Within GGA-PBEsol, W substituting for Ba in cubic BaSnO3 [Pm-3m] (1 in 7) (remark: doubtful: the cell isn't fully relaxed) is found to have a calculated max. energy gap near E_F of 0.802 eV and a calculated energy gap between occupied and unoccupied states of 0.000 eV. As measured, undoped BaSnO3 (perovskite, Pm-3m) has a band gap of 3.1 eV. Within r²SCAN, SrHf2S4 [Cmcm] is found to have a (ρλ)_max (worst transport axis) of 106 ×10⁻¹⁶ Ω m². Within r²SCAN, amorphous SiO2/HfO2 with an oxide layer of 75% Gd and 25% Mg (remark: a learned potential made the glass) is found to have a V_th shift of -0.456 V, a Δt (thickness added to the stack) of 2.35 Å and a relative energy per cation (crystalline oxide = 0) of -0.079 eV. Cs2P2S6 [Immm] was studied in r2SCAN with spin–orbit coupling, where its valence-band spin splitting equals 0.00 meV, its linear-in-k valence-band spin-splitting parameter equals 0.00 eV Å, its magnitude of the conduction-band spin splitting equals 0.00 meV and its spin-splitting coefficient α for conduction electrons equals 0.00 eV Å. Within r²SCAN, RuO3 [P6_322] is found to have a relative increase in electrical resistivity with temperature at 300 K of 0.51 % per K, a volume resistivity at 77 K of 1.7 μΩ cm, a ρ_wire (8 nm, 300 K, best of three axes) of 38 μΩ cm, a current-weighted MFP at 300 K of 7.1 nm, a τ_Drude (300 K) of 22 fs and a Wiedemann–Franz electronic thermal conductivity at 300 K of 19 W/m-K. Sn on Sb's site in RbSbBrF3 [P-1] was studied in HSE (remark: further charges may be stable), where its trap level E_t − E_v (1+/1−) equals 1.72 eV and its trap depth E_c − E_t (1+/1−) equals 3.06 eV. ScVO4 [P2_1/c] was studied in r²SCAN (remark: has imaginary modes), where its largest imaginary phonon frequency equals -346 1/cm and its max. phonon frequency equals 813 1/cm. Sc2Fe3Co [P6_3/mmc] was studied in r²SCAN, where its EFG V_zz (Sc) equals -0.74 ×10²¹ V/m², its asymmetry parameter η of the Sc EFG tensor equals 0.00, its magnitude of the Sc quadrupole coupling constant equals 3.94 MHz, its highest nuclear quadrupole resonance frequency of scandium equals 0.843 MHz, its EFG V_zz (Fe) equals -6.09 ×10²¹ V/m² and its asymmetry parameter η of the Fe EFG tensor equals 0.06. Sr4Te3Se(010) surface [P2/c] (outermost layer Sr2TeSe, subsurface Sr2Te2) was studied in r2SCAN+rVV10, where its outward relaxation of surface Te atoms relative to the slab center equals 0.21 Å, its outward relaxation of surface Se atoms relative to the slab center equals -0.17 Å and its outward relaxation of surface Sr atoms relative to the slab center equals -0.20 Å. orthorhombic LuCrO3 was studied in r2SCAN+U and HSE06, where its static dielectric constant ε_0 equals 16. Experimentally, it has a static permittivity of 20 (polycrystal, impedance spectroscopy). Within vdW-DF3-opt1, the (110) surface of half-Heusler TiIrAs [F-43m] (4.2 Å film) is found to have a surface electron affinity of 4.2 eV. ScZrRuIr [F-43m] was studied in MACE-MPA-0 (machine-learned potential), where its softest optical mode frequency at q = 0 (negative if unstable) equals 149.2 1/cm. Within r²SCAN, Ba3Pt7Cu2 [R-3m] is found to have a cell volume per atom of 20 Å^3/atom. Within LDA, InAl3Sb4 [Pmm2] is found to have a cell volume per atom of 30 Å^3/atom. Within r2SCAN+rVV10, Hf4S5Se3 [Pm] is found to have a cell volume per atom of 24 Å^3/atom. Within r²SCAN, Nd4O4Se3 [Amm2] (at 300 kelvin) is found to have a median v_g (heat carriers, lowest-κ direction) of 1.8 km/s and a median relaxation time τ of the heat carriers in the most thermally resistive direction of 25 ps.